Simulation summary

| Formula | Space group | lab value | Theory | Result |
|---|---|---|---|---|
| tetragonal SrMnGe | P4/nmm, tetragonal | ordered moment = 3.29 μB (powder, for Mn, neutron diffraction) | r²SCAN | largest atomic moment 4.03 μB; magnetisation 0.00 T; lead of parallel spins over the best other order -279 meV per magnetic atom |
| rhombohedral LaNiGe₂ | R-3m, rhombohedral | - | r²SCAN | lowest optical phonon at the zone centre (negative if imaginary) 121.0 cm⁻¹; resistivity from phonons at 300 K (in the basal plane) 17.87 μΩ cm; resistivity from phonons at 300 K (along c) 20.80 μΩ cm; electron-phonon coupling constant λ 0.242; electrons' mean free path at 300 K 11.15 nm |